Simulation summary

Calculations on AlBN2 in P-4m2, #115 (biaxial ε∥ = +1%, (110) plane) with PW91 yield a calculated direct gap Eg,dir of 3.105 eV.
With DFT-r2SCAN, we obtain for BaHgTiSe4 in I-4 a mean atomic volume of 31 Å³ per atom.
Calculations on iron diarsenide in Pnnm, #58 (+3% [100] uniaxial strain, lateral dimensions fixed) with DFT-r2SCAN yield a CBM effective mass of 1.24 m_e.
Calculations on GaAlSb2 in P-4m2, #115 (+2.25% biaxial strain parallel to (001), zero out-of-plane strain) with DFT-PBEsol yield a mean nearest-neighbour (NN) spacing of 2.697 angstrom, a min. Ga–1NN distance of 2.695 angstrom and a first-shell Ga bond distance (max.) of 2.695 angstrom.
Calculations on Ca2GeS4 in Pnma, #62 with r²SCAN+rVV10 with independent particles and HSE06's gap yield a high-frequency dielectric constant ε∞ in the independent-particle approximation of 4.45, a Vd of 20.6, a spread of the absorption onset energy E_onset between polarisations of 0.17 eV and an α(589 nm) of 0.00 per μm.
With r²SCAN+U, we obtain for SrLaMnFeO6 in R3, #146 a formation enthalpy of -2.7 eV atom⁻¹.
With DFT-HSE06, we obtain for nitrosyl bromide in Pnma, #62 a calculated minimum direct band gap of 2.70 eV.
Calculations on K3MgCo2F9 in P4/mmm with r²SCAN+U yield a largest local moment of 2.62 μ_B, a Js of 0.00 T and an energy of the lowest non-ferromagnetic order relative to the ferromagnetic state of -44 meV per magnetic atom.
Calculations on KMnGaAs2 in I-4m2 (transition: Néel) with PBE+U linear response, mean field yield a mean-field Néel temperature T_N from linear-response theory of 462 K.
Calculations on K2Ni(PO4)(OH) in P21/m with DFT-r2SCAN yield a magnetic moment per atom of 0.0 μ_B/atom.
With DFT-r2SCAN, we obtain for tetragonal BaTiO3 in P4mm (+2% uniaxial strain along [100], other dimensions held) (remark: without LO-TO splitting) a highest optical phonon frequency at Γ of 556 cm^-1. Experimentally, unstrained BaTiO3 (tetragonal perovskite, P4mm) has a highest zone-centre phonon of 520 cm⁻¹ (powder, 300 K, Raman spectroscopy).
Calculations on RbTa(BO3)2 in R-3c, #167 with DFT-r2SCAN yield a density of 4.84 g/cm^3, an energy above the convex hull of competing phases of 11 meV/atom and a cohesive energy of 6.58 eV atom⁻¹.
With vdW-DF3-opt2, we obtain for PdZr2Se2S2 in Pm, #6 a density of 5.50 g/cm^3 and an energy above the convex hull of competing phases of 27 meV/atom.
Calculations on KTaO3 in Ima2 (compare: structure) with DFT (LDA) yield a volume in the local-density approximation of 14.98 Å³ per atom and a LDA formation energy of -2.906 eV atom⁻¹. In experiments on KTaO3 (Pm-3m), the volume is 12.69 Å³/atom (298 K, diffraction). In experiments on KTaO3 (perovskite, Pm-3m), the formation enthalpy is -1408 kJ/mol (powder, calorimetry).
With DFT-PBE, we obtain for Zn substituting for Ga (site 2 of 3) in GaAlP2 in P1, #1 (1-in-6 replacement) a unit-cell edge length a of 3.870 angstrom, a cell length b of 6.413 angstrom, a unit cell dimension c of 10.25 angstrom, an average distance from the dopant site to its 4 nearest neighbors of 2.379 angstrom and a volumetric strain based on volume per atom of -0.260 %.
Calculations on LaNiGe2 in Cmcm, #63 with DFT-r2SCAN yield a magnetic moment per atom of 0.0 μ_B/atom.
Calculations on HfRh3 in Pm-3m, #221 with DFT-r2SCAN yield a mean atomic volume of 15 Å³ per atom. Measurements on it find a volume of 14.96 Å³/atom (diffraction).
With HSE06@PBE, we obtain for the SiGeN2O (100) surface in P21, #4 (film 14.3 angstroms in thickness) a calculated energy band gap of 4.7 eV.
With DFT-r2SCAN, we obtain for the ThRu2B2 (110) surface in Fddd, #70 an E_surf of 2.0 J m⁻².
Calculations on Rb2Co2O5 in Cccm with DFT-r2SCAN yield a largest local moment of 2.66 μ_B, a Js of 0.00 T and an energy of the lowest non-ferromagnetic order relative to the ferromagnetic state of -528 meV per magnetic atom.
With r²SCAN+rVV10, we obtain for MnPtO3 in R3c a maximum eigenvalue of the hole effective-mass tensor of 8.04 m_e, an energy separation between the highest and second-highest valence bands at the VBM k-point of 0.29 eV, a closest approach in energy of the next band to the lowest conduction band in the vicinity of the CBM of 0.54 eV and a smallest separation ΔE_min to the next band for near-edge hole states of 0.00 eV.
Calculations on Y2WRuB4 in Pmn21, #31 with DFT-r2SCAN yield a magnetic moment per atom of 0.0 μ_B/atom.
Calculations on Li2CrO3 in Immm with r²SCAN+U yield a formation enthalpy of -2.2 eV atom⁻¹.
Calculations on L12 TaCo3 with vdW-DF2 yield a density of states within about 0.2 eV of the Fermi energy of 0.875 states/eV per atom and a ⟨vF⟩ of 2.753 10⁵ m/s.